First-principles data

- Sb2S2Se [R-3m]: optB86b-vdW (remark: without LO-TO splitting) highest-frequency Γ mode without LO–TO splitting 271 1/cm
- Nb4V2C3 [P31m]: SevenNet-l3i5 (machine-learned potential) (remark: without LO-TO splitting) highest-frequency Γ mode without LO–TO splitting 619 1/cm
- CaRu2SiGe [I4mm]: DFT (PBEsol) (remark: without LO-TO splitting) highest-frequency Γ mode without LO–TO splitting 398 1/cm
- Mg2CuAlSe4 [I-42m], +3% biaxial strain in the (100) plane: DFT (PBEsol) (remark: without LO-TO splitting) highest-frequency Γ mode without LO–TO splitting 340 1/cm
- Pt2Si [I4/mmm], +1.2% biaxial strain in the (100) plane: DFT (PBEsol) (remark: without LO-TO splitting) highest-frequency Γ mode without LO–TO splitting 334 1/cm
- cubic perovskite KTaO3, +2.4% shear strain between [110] and [001]: DFT (r2SCAN) (remark: without LO-TO splitting) highest-frequency Γ mode without LO–TO splitting 542 1/cm [measured: unstrained KTaO3 (Pm-3m): highest zone-centre phonon = 543 cm⁻¹ (powder, 300 K, infrared reflectivity)]
- AlGeO3 [P-31m]: hybrid DFT (HSE06) (remark: without LO-TO splitting) highest-frequency Γ mode without LO–TO splitting 833 1/cm
- Ag4CdGe2S7 [Cc]: DFT (r2SCAN) (remark: without LO-TO splitting) highest-frequency Γ mode without LO–TO splitting 415 1/cm
- Co2PtNiAlSi [I212121], -0.5% biaxial strain in the (100) plane: DFT (PBEsol) (remark: without LO-TO splitting) highest-frequency Γ mode without LO–TO splitting 440 1/cm
- RbGaP [C2/m]: DFT (PBEsol) (remark: without LO-TO splitting) highest-frequency Γ mode without LO–TO splitting 285 1/cm
- Mg2SnZn2Te5 [Imm2]: MACE-MPA-0 (machine-learned potential) (remark: without LO-TO splitting) highest-frequency Γ mode without LO–TO splitting 246 1/cm
- Hg3Zn2Se5 [R3m]: DFT (r2SCAN) (remark: without LO-TO splitting) highest-frequency Γ mode without LO–TO splitting 222 1/cm
- BaV3(BO3)4 [P1]: PBEsol+U (remark: without LO-TO splitting) highest-frequency Γ mode without LO–TO splitting 1330 1/cm
- Hg2Mg5S4Se3 [R3m]: PET-OMAD-S (machine-learned potential) (remark: without LO-TO splitting) highest-frequency Γ mode without LO–TO splitting 366 1/cm
- KNa2VO4 [I-42m], at 2.5 GPa: DFT (PBEsol) (remark: without LO-TO splitting) highest-frequency Γ mode without LO–TO splitting 828 1/cm
- CuSc2O [R3m], +1.5% biaxial strain in the (0001) plane: hybrid DFT (HSE06) (remark: without LO-TO splitting) highest-frequency Γ mode without LO–TO splitting 334 1/cm